crystal & symmetry & system & method & volume [Å³ per atom] & experimental value \\
\hline
K₂Ru₃O₈ & C2/m, #12 & - & DFT (r2SCAN) & 14.8 & - \\
La₃PuO₄Cl₄ & Pmm2, #25 & - & DFT (r2SCAN) & 19.3 & - \\
ordered Mg₂Si₀.₅Ge₀.₅O₄ & F4̄3m, #216 & biaxially strained by -0.75% in the (001) plane & rigid-ion Morse (force field) & 10.0 & - \\
dicobalt nitride & Pbcn, #60 & - & DFT (r2SCAN) & 9.2 & Co2N (Pnnm): volume = 9.52 Å³/atom (diffraction) \\
ordered In₀.₅Al₀.₅P₀.₂₅Sb₀.₇₅ & R3m, #160 & - & DFT (r2SCAN) & 29.8 & - \\
ordered Ge₀.₁₂₅Si₀.₈₇₅ & R3, #146 & - & SCAN & 18.5 & - \\
CdRuGa & Cmcm, #63 & - & DFT-PBEsol & 16.5 & - \\
Y₂ScN₃ & P3̄m1, #164 & - & r2SCANh & 13.5 & - \\